With r2SCAN+D4, we obtain for trigonal AgC2N3 (P3121) (+3% uniaxial strain along [1-100]) a cell volume per atom of 13.8 Å³/atom. As measured, unstrained AgC2N3 (Pnma) has a volume of 14.53 Å³/atom (diffraction).
Calculations on ZrRh2Au (No. 123) with r2SCAN meta-GGA yield a cell volume per atom of 16.0 Å³/atom.
Calculations on NaSrTbCl6 (No. 163) with r2SCAN+rVV10 yield a cell volume per atom of 28.4 Å³/atom.
With B1WC, we obtain for silicon-III (biaxial ε∥ = -2.4%, (001) plane) a cell volume per atom of 17.2 Å³/atom. In the lab, unstrained Si (Ia-3) shows a volume of 18.26 Å³/atom (diffraction).
With DFT (PBEsol), we obtain for Ti8NbGa2SbH3 (P4/mmm) a cell volume per atom of 13.3 Å³/atom.
With HSEsol, we obtain for Sn4HgSeTe4 (I4mm) a cell volume per atom of 29.3 Å³/atom.
Calculations on Fe6BP2 (No. 189) (FM ordering) with DFT (PBEsol) yield a cell volume per atom of 10.3 Å³/atom.
Calculations on Y2FeCoGe4 (No. 5) (biaxial ε∥ = +1.5%, (001) plane) with PET-OMAD-S (machine-learned potential) yield a cell volume per atom of 17.4 Å³/atom.
Calculations on Rb2Pd3S4 (No. 69) with r2SCAN meta-GGA yield a cell volume per atom of 25.0 Å³/atom.
Calculations on ordered LaTa0.5Nb0.5P2O12S (No. 1) with HSE06 hybrid DFT yield a cell volume per atom of 15.8 Å³/atom.
Calculations on WPt (Pmma) with r2SCAN meta-GGA yield a cell volume per atom of 15.3 Å³/atom.
Calculations on Ti3C (Pnma) with HSE06 hybrid DFT yield a cell volume per atom of 13.2 Å³/atom.